First-principles data

Li5Al2Mo3O10 (Cmc21) by r2SCAN+U -> net spin moment 0.00 μB per atom
alpha-yttrium dicarbide by PW91 -> average volume per atom 14.0 Å³ per atom; vs measured: volume 13.95 Å³/atom (diffraction)
LiBa2CuN2 (P42/mnm) by r²SCAN -> calculated density 5.16 g cm⁻³, ΔE vs. competing phases 29 meV/atom, cohesive energy 3.67 eV/atom, electronic DOS g(EF) 0.11 per eV per atom
zircon (ZrSiO4), pressurized to 5 GPa by PBEsol -> change in cell volume -2.146 %